{"formula": "BaLa2PtTe5", "sg": "#127", "xc": "r²SCAN+rVV10", "effective mass of conduction electrons within the a–b plane [m_0]": 0.40, "c-axis electron effective mass [m_0]": 0.54}
{"formula": "diamond-cubic germanium", "sg": "#227", "case": "hydrogen–indium defect pair (H_{i}–In_{Ge})", "xc": "DFT-HSE06", "binding energy of the complex (energy cost of separating the pair) for (In_{Ge}–H_{i})^{×} formed from In_{Ge}′ + H_{i}^{•} [eV]": 0.66}
{"formula": "glassy Zr0.6Ba0.4O1.6", "xc": "r²SCAN+rVV10", "remark": "a learned potential made the glass", "specific heat capacity in the harmonic approximation at 500 K [J/g·K]": 0.440, "specific heat capacity in the harmonic approximation at 600 K [J/g·K]": 0.451}
{"formula": "Sn4SiGe3", "sg": "#156", "xc": "GFN1-xTB (tight binding)", "mean atomic volume [Å³ per atom]": 28.1}
{"formula": "LuAgSSe", "sg": "#166", "xc": "r²SCAN+D3(BJ)", "mean atomic volume [Å³ per atom]": 22.0}
{"formula": "InGa5AlAs7", "sg": "R3m", "xc": "DFT-r2SCAN", "formation energy from the elements [eV per atom]": -0.46}
{"formula": "zircon-type EuCrO4", "xc": "DFT-r2SCAN", "Eu 5d partial density of states at the Fermi level per eV per Eu atom": 0.061, "Eu 4f partial density of states at the Fermi level per eV per Eu atom": 2.35, "Cr 3d partial density of states at the Fermi level per eV per Cr atom": 0.60, "O 2p partial density of states at the Fermi level per eV per O atom": 0.10}
{"formula": "crystalline HfC on amorphous Al2O3", "xc": "DFT-r2SCAN", "remark": "a learned potential made the glass; this method failed its lab check", "effective workfunction Φ_eff [eV]": 4.339}
{"formula": "monoclinic barium disilicate", "case": "at 300 K", "xc": "DFT-r2SCAN", "heat capacity at constant volume (Cv) [MJ/(m³ K)]": 1.80}
{"formula": "forsterite (magnesium orthosilicate)", "sg": "#62", "xc": "vdW-DF3-opt2", "mean atomic volume [Å³ per atom]": 10.4, "experimental value": "volume = 10.34 Å³/atom (diffraction)"}
{"formula": "Rh2Ga2Ge", "sg": "#164", "xc": "DFT-r2SCAN", "imaginary dielectric function ε2 (interband only) at 0.5 eV": 37, "imaginary dielectric function ε2 (interband only) at 0.75 eV": 21, "imaginary dielectric function ε2 (interband only) at 1 eV": 7.0, "imaginary dielectric function ε2 (interband only) at 1.25 eV": 4.1, "imaginary dielectric function ε2 (interband only) at 1.5 eV": 5.7, "imaginary dielectric function ε2 (interband only) at 2 eV": 19}
{"formula": "potassium triniobate (KNb3O8)", "sg": "#14", "xc": "DFT-r2SCAN", "largest eigenvalue of κ_lat (r2SCAN, phonon BTE, T = 300 K) [W m-1 K-1]": 3.17}
{"formula": "CaCuCl3", "sg": "C2/c", "xc": "r²SCAN+rVV10", "energy separation ΔE to the next valence band [eV]": 0.01}
{"formula": "Ba3AgAu2", "sg": "#65", "xc": "DFT-r2SCAN", "remark": "metallic, and in good metals electrons carry most of the heat", "K/μ": 2.41, "longitudinal wave velocity [km/s]": 2.55, "S-wave velocity VS [km/s]": 1.32, "average elastic wave velocity vm [km/s]": 1.48, "ΘD [K]": 138, "κ_min [W m-1 K-1]": 0.29}
{"formula": "TaCoSi", "sg": "Pnma", "case": "(001) surface, ending in Co over Si", "xc": "DFT-r2SCAN", "shift of the outer Co atoms toward the vacuum, relative to the slab midplane [Å]": -0.23}
{"formula": "LiBa3Pu2O9", "sg": "#8", "xc": "DFT-r2SCAN", "atomisation energy per atom [eV per atom]": 5.61, "density [g/cm^3]": 7.53, "formation energy with SOC [eV per atom]": -3.021}
{"formula": "In2BiTe", "sg": "#164", "case": "no spin", "xc": "r²SCAN+rVV10", "mean atomic volume [Å³ per atom]": 37.3}
{"formula": "La2Zn2In", "sg": "P4/mbm", "case": "(100) surface, 7.2 Å film", "xc": "AM05", "DOS within ~0.2 eV of EF [states/eV per atom]": 0.990}
{"formula": "TlAgMgF6", "sg": "#102", "xc": "r²SCAN shifted to the HSE06 gap", "n(E ⊥ c) at 589 nm": 1.66, "refractive index n in the crystallographic c direction at λ = 589 nm": 1.68}
{"formula": "Ag2FeSnSe4", "sg": "#31", "xc": "r²SCAN+rVV10", "average vibrational frequency of the silver atoms [cm-1]": 75, "average vibrational frequency of the iron atoms [cm-1]": 176, "average vibrational frequency of the tin atoms [cm-1]": 134, "average vibrational frequency of the selenium atoms [cm-1]": 143}
{"formula": "BiGaAl2Se6", "sg": "#15", "xc": "r²SCAN+rVV10", "E_hull [meV atom⁻¹]": 60, "atomisation energy per atom [eV per atom]": 3.65, "density [g/cm^3]": 4.74, "formation energy with SOC [eV per atom]": -0.692}
{"formula": "A-type gadolinia", "case": "+1.5% biaxial strain in the (10-10) plane, other dimensions held", "xc": "DFT-PBEsol", "maximum spin magnetic moment on a single atom [μB]": 6.780, "strain-induced change in total energy [meV atom⁻¹]": 5.219, "mean biaxial stress (tension positive) [GPa]": 4.311}
{"formula": "Zn2Mn2GeO8", "sg": "#12", "xc": "DFT-r2SCAN", "largest atom-resolved magnetic moment [μB]": 2.48, "μ0M [T]": 0.00, "ferromagnetic stabilization energy relative to the lowest competing magnetic order [meV per magnetic atom]": -9}
{"formula": "WFe3Ni12", "sg": "#123", "xc": "DFT-r2SCAN", "mean atomic volume [Å³ per atom]": 11.1}
{"formula": "Ba4BiTe2I", "sg": "#139", "xc": "DFT-HSE06", "remark": "doubtful: it includes the strain energy of another functional's geometry", "formation energy from the elements [eV per atom]": -1.79}
{"formula": "silver(I) oxide (Ag2O)", "sg": "#63", "xc": "DFT-r2SCAN", "mean atomic volume [Å³ per atom]": 15.7, "experimental value": "Ag2O (Pn-3m): volume = 17.50 Å³/atom (diffraction)"}
{"formula": "Y2ScIr4Ga3", "sg": "#115", "xc": "DFT-r2SCAN", "imaginary dielectric function ε2 (interband only) at 3 eV": 15, "imaginary dielectric function ε2 (interband only) at 5 eV": 8.4}
{"formula": "germanium selenide (GeSe)", "sg": "#166", "xc": "r²SCAN+rVV10", "phonon band center [cm-1]": 138, "first-moment Debye temperature [K]": 265, "largest phonon band gap [cm-1]": 13, "zero-point vibrational energy [meV atom⁻¹]": 25.7, "cv at 298 K [J/g·K]": 0.315}
{"formula": "Mg6ZnAl", "sg": "#187", "xc": "DFT-r2SCAN", "maximum ρλ over the transport axes [×10⁻¹⁶ Ω m²]": 15.7}
{"formula": "S substituting for As at the Au(001)/GaAs(001) interface", "case": "1.56×10¹⁴ per cm²", "xc": "DFT-r2SCAN", "remark": "a lone dopant may differ; an idealized interface; this method failed its lab check on Si and Ge", "E_rel (As site, GaAs interior, main interface site = 0) [eV]": 0.92, "energy with respect to the principal interfacial site when replacing As in the eighth atomic plane of GaAs [eV]": 0.73, "relative energy E_rel at the arsenic site in the 4th atomic plane of GaAs (main interface site as reference) [eV]": 0.31, "energy change on moving the impurity from the main interface site to the As site in the second atomic layer of GaAs [eV]": 0.00}
{"formula": "LaRuIrGe2", "sg": "#119", "xc": "DFT-HSE06", "theoretical energy band gap [eV]": 0.00}
{"formula": "Sr3CrTa2O9", "sg": "#164", "xc": "r²SCAN+U", "G-modulus [GPa]": 105, "modulus of elasticity in tension [GPa]": 264, "Poisson ratio": 0.26, "density [g/cm^3]": 7.23, "bulk modulus [GPa]": 186, "universal anisotropy index A^U": 0.22}